Simulation summary

We ran HSE06 on GdFe2H6 [F-43m, No. 216] and found that its computed band gap is 1.3 eV.
We ran HSE06 on Li2CaF4 [P4/nmm, No. 129] and found that its computed band gap is 9.7 eV.
When Li2SrCaP2 [P-3m1, No. 164] is calculated with HSE06, the computed band gap is 1.9 eV.
When MgGeN2 [R3m] (-0.75% biaxial strain in the (0001) plane) is calculated with PBE0@PBE, the computed band gap is 2.2 eV. When MgGeN2 (Pna21) is measured, the band gap is 4.28 eV (film, optical transmittance).
When wurtzite cadmium sulfide [P6_3mc, No. 186] is calculated with HSE06@PBE, the computed band gap is 2.0 eV. Experiment gives it a band gap of 2.4 eV (bulk).
When NaNCO [R3m, No. 160] is calculated with HSE06@PBE, the computed band gap is 5.9 eV.
We ran HSE06 on K2TeBr4 [P4/mmm, No. 123] and found that its computed band gap is 1.8 eV.
When PbSeO3 (lead selenite) [R3m, No. 160] is calculated with HSE06, the computed band gap is 3.4 eV. Measurements on PbSeO3 (P21/m) find a band gap of 3.17 eV.
When theta-tantalum nitride is calculated with PBE, the computed band gap is 0.0 eV. In experiments on TaN (ε, hexagonal, P-62m), the band gap is 0 eV (a metal, no gap).
When CeCoRuAs2 [Cmme] is calculated with r2SCAN, the computed band gap is 0.0 eV.
When WMoN [R3m, No. 160] is calculated with PW91, the computed band gap is 0.0 eV.
We ran PBEsol on Ti3CN [R3m] and found that its computed band gap is 0.0 eV.
We ran r2SCAN on PaUTe8 [P4/mcc, No. 124] and found that its computed band gap is 0.0 eV.
When a two-dimensional crystal of Hf2SSe3 (biaxial strain ε∥ = +6%) is calculated with SCAN, the computed band gap is 1.6 eV.
When UVB4 [Pbam, No. 55] (ISPIN = 1) is calculated with r2SCAN, the computed band gap is 0.0 eV.
We ran r2SCAN on YThGa4 [P6/mmm, No. 191] and found that its computed band gap is 0.0 eV.
We ran r2SCAN on Rb2O2 (rubidium peroxide) [P-62m, No. 189] and found that its computed band gap is 2.5 eV.
When KCN [Pmmn] is calculated with PBE, the computed band gap is 5.2 eV.
We ran r2SCAN on Cu2Mg3S4 [R-3m, No. 166] and found that its computed band gap is 2.1 eV.
When MgZr(BO3)2 [R-3, No. 148] is calculated with HSE06, the computed band gap is 6.1 eV.
When elpasolite Cs2LiLuCl6 is calculated with HSE06, the computed band gap is 6.8 eV.
We ran DD-r2SCANH with spin-orbit coupling on Na2ZrF6 (sodium hexafluorozirconate) [P-31m, No. 162] and found that its computed band gap is 13.6 eV.
We ran HSE06 on MgCd3Se4 [P-43m, No. 215] and found that its computed band gap is 2.0 eV.
We ran an optimally tuned hybrid on KNO [C2/m, No. 12] and found that its computed band gap is 5.9 eV.
When TiRh6B3 [P6_3mc, No. 186] is calculated with r2SCAN, the computed band gap is 0.0 eV.
We ran HSE06 on YIO4 [Cmcm, No. 63] and found that its computed band gap is 4.8 eV.
When ZnSn3O4 [Pmm2, No. 25] (pressure: 4.5 GPa) is calculated with HSEsol (remark: doubtful: the step to a band edge, which was taken from another method's bands, may not hold here), the computed band gap is 0.4 eV.
We ran HSE06 on LiInSnSe4 [I-4] and found that its computed band gap is 2.3 eV.
When a two-dimensional crystal of alpha-tin selenide (2 layers thick) is calculated with HSE06 (remark: doubtful), the computed band gap is 1.3 eV. Experiment gives SnSe (alpha phase monolayer, staggered black-phosphorus type, Pnma) a band gap of 2.12 eV (monolayer, film, 4.2 K, scanning tunneling spectroscopy).
When Au2GeS3 [Cmc2_1, No. 36] is calculated with HSE06, the computed band gap is 1.4 eV.
We ran HSE06 on Rb2Br3ClF2 [P4/nmm, No. 129] and found that its computed band gap is 3.3 eV.
When AuZn2 [Cmcm, No. 63] is calculated with r2SCAN, the computed band gap is 0.0 eV.